Computed values

MgGeO$_{3}$ (magnesium metagermanate) [P2$_{1}$/m]
functional: DD-RSH-CAM
calculated lowest direct bandgap: 7.808 eV
experiment: MgGeO3 (Pbca): optical gap = 5.68 eV (polycrystal, 295 K, diffuse reflectance)

KC$_{2}$N$_{5}$H$_{4}$O$_{6}$ [P1], sheet, 2 monolayers
functional: SCAN+rVV10
calculated lowest direct bandgap: 2.175 eV

GaBN$_{2}$ [P3m1], biaxially strained by -1% in the (0001) plane
functional: DSH
calculated lowest direct bandgap: 5.174 eV

alpha-nitrogen [Pa-3], 2 GPa
functional: DD-RSH-CAM
calculated lowest direct bandgap: 14.40 eV
experiment: N2 (Pa-3): optical gap = 8.5 eV (film, 6 K, VUV absorption)

BeCdSi2As4 [I-4], -2.25% uniaxial strain along [001]
functional: DFT-HSE06
calculated lowest direct bandgap: 1.818 eV
strain energy E$_{s}$: 2.850 meV/atom
uniaxial stress (tension positive): -1.853 GPa

PbHgSe$_{2}$ [P-4m2], fixed CdHgSe$_{2}$ cell
functional: DFT-PBEsol
calculated lowest direct bandgap: 0.538 eV

HgB$_{2}$C$_{8}$N$_{8}$ [P-3m1]
functional: DFT-r2SCAN
calculated lowest direct bandgap: 5.101 eV

ordered Ba$_{0.75}$Sr$_{0.25}$HfO$_{3}$ [Amm2], biaxially strained by +2.4% in the (001) plane
functional: DFT-PBEsol
calculated lowest direct bandgap: 3.524 eV

CoLaPoO$_{6}$ [P312], +4.5% biaxial (0001) strain at constant perpendicular cell length
functional: DFT-HSE06
calculated lowest direct bandgap: 2.725 eV

C$_{12}$H$_{4}$I$_{4}$Se$_{2}$S$_{4}$ [P-1], 6 GPa
functional: DFT-r2SCAN
remark: doubtful: the gap is so narrow that the bands may be crossed or inverted
calculated lowest direct bandgap: 0.044 eV

RhLi$_{3}$H$_{6}$ [C2/m]
functional: DD-r²SCANH
calculated lowest direct bandgap: 5.546 eV

SnHgK$_{2}$Se$_{4}$ [I-42m], biaxially strained by -1.5% in the (001) plane
functional: DFT-r2SCAN
calculated lowest direct bandgap: 1.958 eV